First-principles data

Experiment gives Fe0.25Co0.25Ni0.25Pt0.25 (alloy, Fm-3m) a saturation moment per atom of 1.456 μB (50 K, isothermal magnetization curve). Within vdW-DF-cx, FeCoNiPt (Pmmm) is found to have a magnetic moment per atom of 1.4 μB/atom.
the (10-10) VMgN2 surface (R-3m) (5.8 Å thin film) was studied in HISS, where its magnetic moment per atom equals 0.2 μB/atom.